Simulation summary

We ran r2SCAN on CaGa2Y2 in P4/mbm and found that its ΔE_hull is 53 meV per atom, its cohesive energy (E_coh) is 3.76 eV per atom, its DOS at E_F is 0.59 per eV per atom, its bare Sommerfeld coefficient is 7.00 mJ/(mol K²) and its crystal density is 4.60 g/cc. We ran r2SCAN+U on AgK4Np3O12 in Im-3m and found that its ΔE_hull is 15 meV per atom, its DOS at E_F is 0.17 per eV per atom, its bare Sommerfeld coefficient is 8.2 mJ/(mol K²), its crystal density is 6.28 g/cc and its Fermi-level DOS including spin-orbit effects is 0.18 per eV per atom. We ran PBEsol+DMFT on AlNi2Ta in P4/mmm and found that its Sommerfeld constant is 6.832 mJ/(mol K²). Measurements on AlNi2Ta (Heusler, Fm-3m) find a Sommerfeld coefficient of 10.008 mJ/(mol K²). We ran r2SCAN on Hf2Sn in I4/mmm and found that its entropy at 298.15 K is 120.51 J/(mol K). We ran self-consistent phonons (a learned potential corrected by r2SCAN+rVV10, on DFT's structure as the potential relaxed it when warm) on Ba3AuO4 in Pmma (temperature: 300) and found that its vibrational free energy at 300 K from SCPH with an r2SCAN-corrected potential is -11.7 meV per atom, its vibrational entropy at 300 K by SCPH in a potential corrected to r2SCAN is 252.8 J/(mol K), its temperature above which the structure is dynamically stable by SCPH with a machine-learning potential corrected to r2SCAN is 0.0 K and its σ^A (300 K, SCPH, r2SCAN-corrected MLIP, no zero-point motion) is 0.20. When cubic GeS8V4 is calculated with r2SCAN, the phonon contribution to the entropy (T = 50 K) is 16 J/(mol K), the phonon contribution to the entropy (T = 100 K) is 74 J/(mol K), the phonon contribution to the entropy (T = 200 K) is 208 J/(mol K), the phonon contribution to the entropy (T = 298 K) is 315 J/(mol K), the phonon contribution to the entropy (T = 600 K) is 526 J/(mol K) and the phonon contribution to the entropy (T = 1000 K) is 688 J/(mol K). When Au2MnPt in I4/mmm is calculated with r2SCAN, the ΔE_hull is 49 meV per atom, the cohesive energy (E_coh) is 4.27 eV per atom, the DOS at E_F is 0.35 per eV per atom, the bare Sommerfeld coefficient is 3.28 mJ/(mol K²), the crystal density is 16.35 g/cc and the ΔE_f with SOC is -0.329 eV per atom. We ran r2SCAN on gamma-orthorhombic B and found that its V(300 K) is 7.08 Å³ per atom, its crystal density (300 K) is 2.53 g/cc, its bulk modulus K_0 in the static approximation is 225 GPa, its bulk modulus K at T = 0 K is 216 GPa, its bulk modulus K at T = 300 K is 215 GPa and its heat capacity at constant pressure (T = 300 K) is 11.5 J/(mol K). When B (Pnnm) is measured, the density is 2.52 g/cm³ (γ (orthorhombic)) and the bulk modulus is 227 GPa (gamma-B, orthorhombic, single crystal, single-crystal XRD under pressure). When B (R-3m) is measured, the volume is 7.87 Å³/atom (diffraction). When B (β-rhombohedral, R-3m) is measured, the heat capacity is 2.65 cal/(mol K) (298 K). We ran PBEsol+DMFT on Ag2Pd4Zn in Immm (cell parameters taken from Pd4Ag2Hg) and found that its Sommerfeld constant is 7.252 mJ/(mol K²). We ran r2SCAN on Ca3Cu2Si4Zn2 in Immm and found that its ΔE_hull is 41 meV per atom, its cohesive energy (E_coh) is 3.69 eV per atom, its DOS at E_F is 0.30 per eV per atom, its bare Sommerfeld coefficient is 7.7 mJ/(mol K²) and its crystal density is 3.94 g/cc. When CuGaZn2 in Pmmn is calculated with r2SCAN, the ΔE_hull is 80 meV per atom, the cohesive energy (E_coh) is 2.43 eV per atom, the DOS at E_F is 0.22 per eV per atom, the bare Sommerfeld coefficient is 2.04 mJ/(mol K²) and the crystal density is 7.85 g/cc. We ran r2SCAN on Rh4Si4Sr3 in I-43m and found that its ΔE_hull is 43 meV per atom, its cohesive energy (E_coh) is 5.03 eV per atom, its DOS at E_F is 0.39 per eV per atom, its bare Sommerfeld coefficient is 10.0 mJ/(mol K²) and its crystal density is 6.04 g/cc. We ran PBEsol on O8PbSi2Sn in P2/m and found that its lowest zone-centre optic mode frequency (negative when imaginary) is 98.08 cm^-1, its mean linear thermal expansivity at 300 K is 4.813 ×10⁻⁶ K⁻¹, its Grüneisen parameter at 300 K is 1.108, its C_p(300 K) is 213.0 J/(mol K) and its entropy at 298.15 K is 198.1 J/(mol K). We ran r2SCAN+U on CoGe2O6Sr in C2/c and found that its heat capacity at constant volume (50 K) is 29 J/(mol K), its heat capacity at constant volume (100 K) is 83 J/(mol K), its heat capacity at constant volume (200 K) is 152 J/(mol K), its heat capacity at constant volume (298 K) is 189 J/(mol K), its heat capacity at constant volume (600 K) is 229 J/(mol K) and its heat capacity at constant volume (1000 K) is 242 J/(mol K). When Mg2Y3 in R-3c is calculated with r2SCAN, the ΔE_hull is 97 meV per atom, the cohesive energy (E_coh) is 3.15 eV per atom, the DOS at E_F is 1.00 per eV per atom, the bare Sommerfeld coefficient is 11.75 mJ/(mol K²) and the crystal density is 3.58 g/cc. When AgPtTi in P2/m is calculated with PBEsol+DMFT, the Sommerfeld constant is 15.084 mJ/(mol K²).